First-principles data

Within PBEsol, an As1 Ru1 Sb1(010) slab [P2_1/c] (12.8 Å thick film) is found to have a specific surface energy of 1.42 J m-2.
The (11-20) surface of In4GaAs5 [R3m] (8.5 Å film) was studied in PBEsol+D3(BJ), where its theoretical smallest valence-to-conduction band gap at the same k-point equals 0.872 eV. In experiments on In0.8Ga0.2As (alloy, zinc blende, F-43m), the band gap is 0.51 eV (film, 300 K, photoluminescence).
Cu2GeSe3 (copper germanium selenide) [Cc] was studied in r2SCAN + spin-orbit coupling (remark: The undoped crystal's own electrons and holes change the coefficient by 10 μV/K or more up to 10¹⁹ per cm³ at 300 K, up to 10²⁰ at 600 K and up to 10²⁰ at 900 K, and the second set's often at heavier doping and lower temperature too. Those values, of which some even have their sign reversed, hang on the gap, and on giving electrons and holes the same relaxation time. r2SCAN usually makes a gap too narrow. HSE06 gives these bands a gap of 0.42 eV), where its undoped Seebeck coefficient at 300 K equals -46 uV/K, its undoped Seebeck coefficient at 600 K equals -40 uV/K and its undoped Seebeck coefficient at 900 K equals -25 uV/K.
Within PBEsol+D3(BJ), Mg5 S1 Se2 Te2 [Cm] is found to have a formation enthalpy of -1.07 eV/atom.
the Ta-terminated Ta2N(10−11)–TiN(001) interface was studied in r2SCAN+rVV10, where its work of separation equals 2.87 J m-2, its adhesion energy W_ad (capped at twice the metal's surface energy) equals 2.87 J m-2, its contact angle equals 52.5 deg and its interface spacing equals 1.81 angstrom.
A 2D sheet of Si2 Te1 [Cmcm] (3 monolayers) was studied in r2SCAN+rVV10, where its energy of cleavage equals 0.34 J m-2.
In4GaAs2Sb3 [R3m] was studied in PBEsol, where its lowest zone-centre optic mode frequency (negative when imaginary) equals 25.81 cm-1.
A neutral O vacancy in Cd2Sb2O7 [Imma] (O-rich) was studied in HSE06, where its formation energy equals 3.13 eV.